Within PBE0, T′-neodymium cuprate (on the r2SCAN+U structure) (remark: 4f levels left out) is found to have a theoretical minimum vertical gap between the valence and conduction bands of 3.51 eV.

PaBi3Cs3Se8 in #166 was studied in r2SCAN+rVV10, where its net magnetic moment μ equals 0.00 μB per atom.

Within HSE06, MnZnO2 in #31 is found to have a theoretical minimum vertical gap between the valence and conduction bands of 1.78 eV.

defect chalcopyrite HgGa2S4 in I-4 was studied in r2SCAN, where its average second-order on-site IFC of Hg atoms equals 71 N/m, its average second-order on-site IFC of Ga atoms equals 181 N/m and its average second-order on-site IFC of S atoms equals 144 N/m.

Ag2Au3In2 in C2/m was studied in r2SCAN, where its average Bader volume of Ag equals 17.7 Å³, its average Bader volume of Au equals 20.3 Å³ and its average Bader volume of In equals 17.2 Å³.

Bi2FeY6 in #189 was studied in r2SCAN+rVV10, where its electron occupation of the 6p subshell per bismuth atom equals 3.8 and its bismuth 6p band centre (filled states only, Fermi level at zero) equals -3.11 eV.

La2RhPt3Sn4 in P-4m2 was studied in r2SCAN, where its hyperbolic bandwidth equals 0.00 eV and its ⟨ε2^inter⟩ (800–2500 nm) equals 32.

Be2ZnSe3 in #9 was studied in a hybrid's calculation of manganese's light (HSE06 ΔSCF on r2SCAN+U's structure, scaled to measurement), where its Mn²⁺ photoluminescence (PL) energy equals 2.053 eV.

NbPt12Al3 in P4/mmm was studied in r2SCAN, where its zz component of the Nb electric-field-gradient tensor in its principal axis system equals 1.06 ×10²¹ V/m², its electric field gradient asymmetry η at the niobium nucleus equals 0.00, its modulus of the niobium nuclear quadrupole coupling e²Qq/h equals 8.21 MHz and its highest nuclear quadrupole resonance frequency of niobium equals 1.37 MHz.

Within r2SCAN, CsMgPuF6 in Imma is found to have a ΔE_hull of 49 meV atom⁻¹, an atomization energy per atom of 4.97 eV per atom, a density ρ of 5.63 g cm⁻³ and a formation enthalpy with spin-orbit coupling of -3.746 eV per atom.

C10H14 in #14 was studied in r2SCAN+rVV10, where its electron effective mass in a direction tilted 16 degrees from the c axis equals 2.4 m₀, its b-axis electron effective mass equals 6.9 m₀ and its electron mass in a direction 16° away from the perpendicular to the b–c plane equals 8.0 m₀.

PtGeO4 in #12 (at 600 K) was studied in r2SCAN+rVV10, where its phonon frequency below which 50% of the heat is carried equals 85 1/cm and its phonon frequency below which 90% of the heat is carried equals 213 1/cm.